Calculated properties

r2SCAN+rVV10 run on Na2LiI3 in Cmc2_1 finished: wavenumber of the lowest optical phonon at the Γ point = 23 cm-1, top of the phonon spectrum at Γ with the LO–TO correction applied = 310 cm-1, average polar-mode frequency ⟨ω⟩ = 117 cm-1
r2SCAN+rVV10 run on NaSnCl3 in Pnma finished: wavenumber of the lowest optical phonon at the Γ point = 37 cm-1, top of the phonon spectrum at Γ with the LO–TO correction applied = 283 cm-1, average polar-mode frequency ⟨ω⟩ = 68 cm-1
r2SCAN+rVV10 run on KTlCl2 in P4/mmm finished: wavenumber of the lowest optical phonon at the Γ point = 32 cm-1, top of the phonon spectrum at Γ with the LO–TO correction applied = 196 cm-1, average polar-mode frequency ⟨ω⟩ = 78 cm-1
r2SCAN+rVV10 run on Pb4SCl6 in Imm2 finished: wavenumber of the lowest optical phonon at the Γ point = -31 cm-1, top of the phonon spectrum at Γ with the LO–TO correction applied = 314 cm-1
r2SCAN+rVV10 run on mercuric tellurite (HgTeO3) in Aem2 finished: wavenumber of the lowest optical phonon at the Γ point = 34 cm-1, top of the phonon spectrum at Γ with the LO–TO correction applied = 726 cm-1, minimum principal static dielectric constant εs,min = 15.64
r2SCAN+rVV10 run on Mg3P2 in R-3c finished: wavenumber of the lowest optical phonon at the Γ point = 153 cm-1, top of the phonon spectrum at Γ with the LO–TO correction applied = 419 cm-1
r2SCAN+rVV10 run on NaMo2P4H in P2_1/m finished: wavenumber of the lowest optical phonon at the Γ point = 69 cm-1, top of the phonon spectrum at Γ with the LO–TO correction applied = 2079 cm-1
r2SCAN+rVV10 run on Po3TeO9 in R-3 finished: wavenumber of the lowest optical phonon at the Γ point = 54 cm-1, top of the phonon spectrum at Γ with the LO–TO correction applied = 785 cm-1, minimum principal static dielectric constant εs,min = 12.81
r2SCAN+rVV10 run on trisodium trithioarsenite (Na3AsS3) in P2_13 finished: wavenumber of the lowest optical phonon at the Γ point = 69 cm-1, top of the phonon spectrum at Γ with the LO–TO correction applied = 378 cm-1, average polar-mode frequency ⟨ω⟩ = 138 cm-1
r2SCAN+rVV10 run on Ca2CdAs2 in Cmc21 finished: wavenumber of the lowest optical phonon at the Γ point = 71 cm-1, top of the phonon spectrum at Γ with the LO–TO correction applied = 254 cm-1
r2SCAN+rVV10 run on Hg3Te2Br2 in I213 finished: wavenumber of the lowest optical phonon at the Γ point = 14 cm-1, top of the phonon spectrum at Γ with the LO–TO correction applied = 183 cm-1, average polar-mode frequency ⟨ω⟩ = 31 cm-1
r2SCAN+D4 run on lanthanum sulfochloride (LaSCl) in P4/nmm finished: wavenumber of the lowest optical phonon at the Γ point = 77 cm-1, top of the phonon spectrum at Γ with the LO–TO correction applied = 305 cm-1, minimum principal static dielectric constant εs,min = 10.66
r2SCAN+D4 run on AcOBr in P4/nmm finished: wavenumber of the lowest optical phonon at the Γ point = 90 cm-1, top of the phonon spectrum at Γ with the LO–TO correction applied = 505 cm-1, minimum principal static dielectric constant εs,min = 10.21
r2SCAN+rVV10 run on LaLuN2 in R-3m finished: wavenumber of the lowest optical phonon at the Γ point = 14 cm-1, top of the phonon spectrum at Γ with the LO–TO correction applied = 540 cm-1, average polar-mode frequency ⟨ω⟩ = 14 cm-1
r2SCAN meta-GGA run on Pd2CuH2 in I4/mmm finished: wavenumber of the lowest optical phonon at the Γ point = 88 cm-1, highest Γ-point phonon frequency without LO–TO splitting = 706 cm-1
r2SCAN+rVV10 run on inverse perovskite Sr3SbN finished: wavenumber of the lowest optical phonon at the Γ point = 80 cm-1, top of the phonon spectrum at Γ with the LO–TO correction applied = 361 cm-1, average polar-mode frequency ⟨ω⟩ = 107 cm-1
r2SCAN+rVV10 run on YBr4O(ClO2) in P-1 finished: wavenumber of the lowest optical phonon at the Γ point = 27 cm-1, top of the phonon spectrum at Γ with the LO–TO correction applied = 910 cm-1
r2SCAN+rVV10 run on Tl3MoH5TeO9 in P1 finished: wavenumber of the lowest optical phonon at the Γ point = 34 cm-1, top of the phonon spectrum at Γ with the LO–TO correction applied = 3467 cm-1
r2SCAN+rVV10 run on LiAlI4 in I-4 finished: wavenumber of the lowest optical phonon at the Γ point = 38 cm-1, top of the phonon spectrum at Γ with the LO–TO correction applied = 361 cm-1
r2SCAN+rVV10 run on Pb2ZnO2I2 in C2/m finished: wavenumber of the lowest optical phonon at the Γ point = 52 cm-1, top of the phonon spectrum at Γ with the LO–TO correction applied = 579 cm-1, minimum principal static dielectric constant εs,min = 11.63
r2SCAN meta-GGA run on AlB2 in P6/mmm finished: wavenumber of the lowest optical phonon at the Γ point = 300 cm-1, highest Γ-point phonon frequency without LO–TO splitting = 987 cm-1 [experiment: highest zone-centre phonon = 980 cm⁻¹ (hexagonal AlB2-type, Raman scattering)]
r2SCAN+rVV10 run on Hg2W2TeSe3 in P3m1 finished: wavenumber of the lowest optical phonon at the Γ point = 13 cm-1, top of the phonon spectrum at Γ with the LO–TO correction applied = 302 cm-1
r2SCAN+rVV10 run on PbGeS3 in Cc finished: wavenumber of the lowest optical phonon at the Γ point = 41 cm-1, maximum vibrational wavenumber = 440 cm-1
r2SCAN+rVV10 run on magnesium indium selenide (MgIn2Se4) in P-1 finished: wavenumber of the lowest optical phonon at the Γ point = 29 cm-1, top of the phonon spectrum at Γ with the LO–TO correction applied = 324 cm-1